First-principles data

* NiAs-type barium monoxide (space group P6₃/mmc): DFT-HSE06 HSE06 maximum zone-center phonon frequency without the non-analytical term correction 436 1/cm, maximum IR mode intensity calculated with HSE06 823 km/mol per formula unit, total IR intensity per unit volume (HSE06) 33.49 km/mol per Å³, HSE06 IR intensity ratio I_max/ΣI 60 %, position of the strongest IR peak (HSE06) 198 1/cm; vs lab value: BaO (Fm-3m): highest zone-centre phonon 146 cm⁻¹ (infrared TO mode)